Computed values

DFT (r2SCAN) run on TbNiGe (#62) finished: volume = 17.7 Å³/atom
DFT (r2SCAN) run on Cd2SnSiAs4 (#82) finished: volume = 26.1 Å³/atom
MACE-MPA-0 (machine-learned potential) run on LuH2Se2Cl (#11) finished: volume = 20.3 Å³/atom
r²SCAN+U run on MgMn4O8 (#166) finished: volume = 11.4 Å³/atom
AM05 run on SrCaPt2Zn (#44) finished: volume = 21.8 Å³/atom
vdW-DF2 run on Cu2TeI3Br3 (#1) finished: volume = 36.3 Å³/atom
DFT-LDA run on CsRbSr2As2 (P4mm) finished: volume = 37.3 Å³/atom
DFT (r2SCAN) run on FePt5Ga2 (Cmmm) finished: volume = 14.7 Å³/atom
DFT (PBEsol) run on KCaBi (#129) finished: volume = 39.7 Å³/atom
DFT (PBEsol) run on Zr2Tl (#139) finished: volume = 22.1 Å³/atom
r²SCAN+U run on NaMo2(PO4)3 (#5) finished: volume = 13.4 Å³/atom; vs measured: NaMo2(PO4)3 (R-3c): volume = 13.14 Å³/atom (diffraction)
DFT (r2SCAN) run on CaV2O4 (#88) finished: volume = 11.4 Å³/atom; vs measured: CaV2O4 (Pnma): volume = 10.54 Å³/atom (diffraction)